Simulation summary

| Crystal | Space group | measured | Method | Cr spin magnetic moment ms [μ_B] |
|---|---|---|---|---|
| mercury chromium selenide | Fd-3m | ordered moment 3 μB (for Cr, 2 K, saturation magnetization per Cr ion) | rVV10 | 2.82 |